As measured, La(OH)3 (P63/m) has a highest zone-centre phonon of 3616 cm⁻¹ (hexagonal, powder, FT-IR). DFT (PBEsol) predicts that hexagonal lanthanum hydroxide has a highest vibration at Γ, without the longitudinal shift of 3651 cm⁻¹.
DFT (PBE) gives tetragonal CuAuSn (space group I4/mmm) a volume of 18.7 Å³ per atom.
r2SCAN+rVV10 gives rhombohedral KCa2Cd2P3 (space group R-3m) a formation energy of -0.83 eV per atom.
r2SCAN meta-GGA predicts that orthorhombic PbHfO3 (lead hafnate) (space group Pbam) has a net magnetic moment of 0.00 μB per atom.
r2SCAN meta-GGA predicts that double perovskite Ba2YMoO6 has a largest atomic moment of 0.52 μB, a magnetisation of 0.08 T, a size of the spin polarisation at Fermi level of 100 % and a lead of parallel spins over the best other order of 24 meV per magnetic atom.
r2SCAN meta-GGA predicts that cubic TiIrBe2 (space group Fm-3m) has a volume of 11.3 Å³ per atom.
PBEsol+DMFT at 600 K predicts that tetragonal Cs2MnTiBr6 (space group P4/mmm) (double counting: following, kelvin: 600) has a magnetic ions' share of the states at the poorer edge of that gap of 87 %.
DFT (PBEsol) gives hexagonal Cs2Nb3Sn5I (space group P-6m2) a net magnetic moment of 0.00 μB per atom.
When TiB2 (P6/mmm) is measured, the Poisson's ratio is 0.11 (298 K), the longitudinal speed of sound is 10.79 km/s (ceramic, sample density 4.36 g/cm3), the transverse speed of sound is 7431 m/s (ceramic) and the Debye temperature is 807 K (calorimetric, low temperature, acoustic modes only convention, low-temperature heat capacity). r2SCAN meta-GGA gives AlB2-type titanium diboride a Poisson's ratio (Hill average) of 0.117, a longitudinal speed of sound in a polycrystal of 11.70 km/s, a transverse speed of sound in a polycrystal of 7.702 km/s and an elastic Debye temperature of 1230 K.
HSE06 hybrid DFT gives trigonal K2WO4 (potassium tungstate) (space group P-3m1) a calculated band gap of 6.19 eV.
r2SCAN meta-GGA predicts that tetragonal PtInGa (space group P4/nmm) has a net magnetic moment of 0.00 μB per atom.
Measurements on PbBr2 (Pnma) find a volume of 30.34 Å³/atom (diffraction). r2SCAN+rVV10 gives orthorhombic lead bromide a volume of 30.7 Å³ per atom.